Researchers measured SmBr3 (Cmcm, powder, 298.15 K) and found that its formation enthalpy is -857 kJ/mol.

When SbTeI (C2/m, at 298 K, by electromotive force measurements) is measured, the formation enthalpy is -56 kJ/mol.

Researchers measured YbPO4 (I41/amd, powder, 298 K) and found that its formation enthalpy is -1940 kJ/mol.

Researchers measured GaPd (P213, powder) and found that its formation enthalpy is -143 kJ/mol.